Simulation summary

- Mg2HgGe (Fm-3m): PET-MAD-S 1.6 (machine-learned potential) V/N 19.6 Å3/atom
- GaLiGeO$_{4}$ (P4$_{1}$22): HSE06 V/N 9.5 Å3/atom; vs measured: GaLiGeO4 (R-3): volume = 12.41 Å³/atom (diffraction)
- Mg3In13 (P4/mmm): r2SCAN V/N 24.8 Å3/atom
- intermetallic VAu$_{6}$Ni (P4/mmm): MACE-MPA-0 (machine-learned potential) V/N 16.9 Å3/atom
- OsTe$_{2}$ (osmium ditelluride) (Pa-3): PBE V/N 22.6 Å3/atom; vs measured: volume = 21.81 Å³/atom (diffraction)
- KRbHI$_{3}$ (Cmcm): r²SCAN+rVV10 V/N 41.1 Å3/atom
- intermetallic La$_{4}$Pt$_{2}$Cu$_{5}$Ag (Fmm2): r2SCAN V/N 21.7 Å3/atom
- CdSiAsP (I2$_{1}$2$_{1}$2$_{1}$), (1,1) superlattice: r2SCAN V/N 22.5 Å3/atom